1. InAgTe2 (space group I-42d): DFT-PBEsol mean coefficient of linear thermal expansion at T = 300 K 5.461 10⁻⁶/K, Grüneisen parameter at 300 K 0.597, isobaric heat capacity Cp at T = 300 K 97.56 J/(mol K), absolute entropy at 298.15 K 189.40 J/(mol K); vs experiment: linear thermal expansion coefficient 5.5 10⁻⁶/K
2. ZnIr (space group P-6m2), element: Zn: PBEsol, harmonic PBEsol first phonon gap edge ratio (upper/lower, 1 if gapless) 1.07, ZPE (PBEsol) 27.7 meV/atom, vibrational contribution to the entropy at T = 298 K from DFT-PBEsol 70.8 J/(mol K), harmonic Cv(298 K) from PBEsol 47.6 J/(mol K), normalized first moment of the Zn partial phonon DOS (PBEsol) 173 1/cm, PBEsol rms displacement of Zn along one axis at 298 K 0.075 Å
3. BiPd (space group P6_3/mmc): r²SCAN, harmonic ω_upper/ω_lower of the lowest phonon gap (r2SCAN, 1 if none) 1, r2SCAN zero-point vibrational energy 17.3 meV/atom, r²SCAN-calculated S_vib at 298 K 94.8 J/(mol K)
4. Mo2MgO7 (space group R-3): PBEsol, quasi-harmonic to first order, at constant pressure molar heat capacity Cp at 300 K using the PBEsol functional 185 J/(mol K)
5. Ni3LiO4 (space group Cmmm): PBEsol, harmonic PBEsol first phonon gap edge ratio (upper/lower, 1 if gapless) 1, ZPE (PBEsol) 56.8 meV/atom, vibrational contribution to the entropy at T = 298 K from DFT-PBEsol 156.0 J/(mol K), harmonic Cv(298 K) from PBEsol 164.8 J/(mol K)
6. GaLiS2 (space group I-42d): PET-OMAD-S (machine-learned potential) lowest q = 0 optical phonon frequency ν_opt (minus sign if imaginary) 112.6 1/cm, mean coefficient of linear thermal expansion at T = 300 K 9.171 10⁻⁶/K, Grüneisen parameter at 300 K 0.680, isobaric heat capacity Cp at T = 300 K 87.12 J/(mol K), absolute entropy at 298.15 K 103.36 J/(mol K); vs experiment: GaLiS2 (Pna21): linear thermal expansion coefficient 18.9 10⁻⁶/K (along b, 303 to 723 K, high-temperature powder X-ray diffraction), heat capacity 90.08 J/(mol K) (300 K, DSC)
7. YRbS2 (space group R-3m): DFT-PBEsol lowest q = 0 optical phonon frequency ν_opt (minus sign if imaginary) 78.01 1/cm, mean coefficient of linear thermal expansion at T = 300 K 14.39 10⁻⁶/K, CTE perpendicular to c at 300 K 11.90 10⁻⁶/K, αc at 300 K 19.36 10⁻⁶/K, Grüneisen parameter at 300 K 1.362, isobaric heat capacity Cp at T = 300 K 95.60 J/(mol K)
8. NbO (space group Pm-3m), 1.5 GPa: PET-OMAD-S (machine-learned potential) lowest q = 0 optical phonon frequency ν_opt (minus sign if imaginary) 143.4 1/cm, mean coefficient of linear thermal expansion at T = 300 K 5.488 10⁻⁶/K, Grüneisen parameter at 300 K 1.449, isobaric heat capacity Cp at T = 300 K 40.96 J/(mol K), absolute entropy at 298.15 K 42.62 J/(mol K); vs experiment: NbO (Pm-3m) at ambient pressure: linear thermal expansion coefficient 4.8 10⁻⁶/K (295 to 1123 K, quoted in a table), heat capacity 9.86 cal/(mol K) (298 K), standard entropy 48.1 J/(mol K) (298 K)
9. InAlP2 (space group P3m1): PET-OMAD-S (machine-learned potential) absolute entropy at 298.15 K 109.16 J/(mol K)
10. IrSbS (space group Pca2_1), element: Sb: PBEsol, harmonic, at constant volume harmonic Cv(298 K) from PBEsol 67.5 J/(mol K)
11. trigonal K2SiH6: PET-MAD, harmonic (on a structure that the potential relaxed and DFT didn't) MLIP ratio of the top to the bottom of the first phonon gap (1 if gapless) 1.13, MLIP zero-point energy E_ZPE 149.2 meV/atom, S_vib (298 K, MLIP) 118.8 J/(mol K), harmonic heat capacity at 298 K by a learned potential 101.7 J/(mol K)
12. TaAs2 (space group I4/mmm): PET-OMAD-S (machine-learned potential) absolute entropy at 298.15 K 110.73 J/(mol K)
13. Li (space group Fm-3m): PET-OMAD-S (machine-learned potential) mean coefficient of linear thermal expansion at T = 300 K 34.81 10⁻⁶/K, Grüneisen parameter at 300 K 0.756, isobaric heat capacity Cp at T = 300 K 23.14 J/(mol K), absolute entropy at 298.15 K 26.45 J/(mol K); vs experiment: Li (Im-3m): Grüneisen parameter 0.81, heat capacity 25 J/(mol K) (293 K); Li (bcc, Im-3m): linear thermal expansion coefficient 45 10⁻⁶/K (295 K), standard entropy 29.12 J/(mol K) (298 K)
14. CoCuAl3 (space group P3m1): DFT-PBEsol absolute entropy at 298.15 K 122.05 J/(mol K)
15. V3P (space group Pm-3n): a learned potential, quasi-harmonic to first order, at constant pressure, on a structure that the potential relaxed and DFT didn't heat capacity at constant pressure at 300 K by a learned potential 88.0 J/(mol K)
16. BiLa2Br2 (space group R-3m): PBEsol, harmonic PBEsol first phonon gap edge ratio (upper/lower, 1 if gapless) 1, ZPE (PBEsol) 17.1 meV/atom, vibrational contribution to the entropy at T = 298 K from DFT-PBEsol 239.5 J/(mol K)
17. NaRbSiO3 (space group P2_1): a learned potential, harmonic, at constant volume, on a structure that the potential relaxed and DFT didn't harmonic heat capacity at 298 K by a learned potential 111.0 J/(mol K)
18. Cu2CaSi2 (space group I4/mmm): PBEsol, quasi-harmonic to first order, at constant pressure, with the electrons' part, if any molar heat capacity Cp at 300 K using the PBEsol functional 116.0 J/(mol K)
19. NaCl-type RbBr: DFT-PBEsol mean coefficient of linear thermal expansion at T = 300 K 39.15 10⁻⁶/K, Grüneisen parameter at 300 K 1.606, isobaric heat capacity Cp at T = 300 K 52.20 J/(mol K), absolute entropy at 298.15 K 108.16 J/(mol K); vs experiment: linear thermal expansion coefficient 38 10⁻⁶/K (NaCl type), Grüneisen parameter 1.46 (NaCl structure, high-temperature limit), heat capacity 52.8 J/(mol K) (298.15 K), standard entropy 109.96 J/(mol K) (298 K)
20. PdNaH2 (space group P4/mmm): PET-OMAD, harmonic (on a structure that the potential relaxed and DFT didn't) MLIP ratio of the top to the bottom of the first phonon gap (1 if gapless) 1.71, MLIP zero-point energy E_ZPE 96.2 meV/atom, S_vib (298 K, MLIP) 80.4 J/(mol K), harmonic heat capacity at 298 K by a learned potential 65.2 J/(mol K)
21. O3-CrLiO2: harmonic phonons (r²SCAN+U, with PBE+U's Born charges) vibrational entropy at 298 K (r2SCAN+U) 56.4 J/(mol K), r2SCAN+U top-to-bottom frequency ratio of the first phonon gap (1 if gapless) 1, largest imaginary phonon frequency (r2SCAN+U, reported as negative, 0 if none) 0 1/cm, ⟨ωph⟩ (r2SCAN+U) 401 1/cm, highest r2SCAN+U phonon frequency 698 1/cm, vibrational zero-point energy at the r2SCAN+U level 74.6 meV/atom
22. double perovskite YBa2SbO6: r²SCAN, harmonic ω_upper/ω_lower of the lowest phonon gap (r2SCAN, 1 if none) 1.13, r2SCAN zero-point vibrational energy 55.0 meV/atom, r²SCAN-calculated S_vib at 298 K 249 J/(mol K)
23. Heusler AlPd2Sc: PET-OMAD-S (machine-learned potential) lowest q = 0 optical phonon frequency ν_opt (minus sign if imaginary) 95.64 1/cm, mean coefficient of linear thermal expansion at T = 300 K 14.19 10⁻⁶/K, Grüneisen parameter at 300 K 2.272, isobaric heat capacity Cp at T = 300 K 96.68 J/(mol K), absolute entropy at 298.15 K 141.96 J/(mol K)
24. FeNbSb half-Heusler, 3 GPa: DFT-PBEsol lowest q = 0 optical phonon frequency ν_opt (minus sign if imaginary) 218.1 1/cm, mean coefficient of linear thermal expansion at T = 300 K 6.020 10⁻⁶/K, Grüneisen parameter at 300 K 1.586, isobaric heat capacity Cp at T = 300 K 68.70 J/(mol K), absolute entropy at 298.15 K 81.78 J/(mol K); vs experiment: FeNbSb (F-43m) at ambient pressure: linear thermal expansion coefficient 8 10⁻⁶/K (powder, 300 to 1073 K, high-temperature XRD in He)
25. Co2SmB2 (space group I4/mmm): PBEsol, harmonic, at constant volume harmonic Cv(298 K) from PBEsol 96.5 J/(mol K)
26. HgTlLiTe2 (space group I-4m2), element: Tl: PBEsol, harmonic PBEsol first phonon gap edge ratio (upper/lower, 1 if gapless) 1.14, ZPE (PBEsol) 18.9 meV/atom, vibrational contribution to the entropy at T = 298 K from DFT-PBEsol 265.0 J/(mol K), harmonic Cv(298 K) from PBEsol 120.5 J/(mol K), normalized first moment of the Tl partial phonon DOS (PBEsol) 25 1/cm
27. Be3Na2KSb3 (space group P-62m), element: Na: PBEsol, harmonic, at constant volume harmonic Cv(298 K) from PBEsol 198.0 J/(mol K)
28. MgZnO2 (space group P4/mmm): DFT-PBEsol mean coefficient of linear thermal expansion at T = 300 K 12.04 10⁻⁶/K, Grüneisen parameter at 300 K 1.796, isobaric heat capacity Cp at T = 300 K 82.28 J/(mol K), absolute entropy at 298.15 K 75.04 J/(mol K)
29. α-Al, 10 GPa: PET-OMAD-S (machine-learned potential) mean coefficient of linear thermal expansion at T = 300 K 11.65 10⁻⁶/K, Grüneisen parameter at 300 K 1.687, isobaric heat capacity Cp at T = 300 K 22.24 J/(mol K), absolute entropy at 298.15 K 22.37 J/(mol K); vs experiment: Al (Fm-3m) at ambient pressure: linear thermal expansion coefficient 24 10⁻⁶/K (fibre), Grüneisen parameter 2.09 (298 K, from thermodynamic data); Al (fcc, Fm-3m) at ambient pressure: heat capacity 24.3 J/(mol K) (298 K), standard entropy 28.3 J/(mol K) (298 K)
30. B2 RuTi: DFT-PBEsol mean coefficient of linear thermal expansion at T = 300 K 6.390 10⁻⁶/K, Grüneisen parameter at 300 K 1.671, isobaric heat capacity Cp at T = 300 K 46.16 J/(mol K), absolute entropy at 298.15 K 52.26 J/(mol K)
31. PdGeS (space group P2_13): PBEsol, harmonic, at constant volume harmonic Cv(298 K) from PBEsol 67.8 J/(mol K)
32. AgF (space group C2/c): PET-MAD, harmonic (on a structure that the potential relaxed and DFT didn't) MLIP ratio of the top to the bottom of the first phonon gap (1 if gapless) 1, MLIP zero-point energy E_ZPE 26.7 meV/atom, S_vib (298 K, MLIP) 79.4 J/(mol K), harmonic heat capacity at 298 K by a learned potential 47.4 J/(mol K); vs experiment: AgF (Fm-3m): standard entropy 20 cal/(mol K) (298 K), heat capacity 51.92 J/(mol K) (298 K)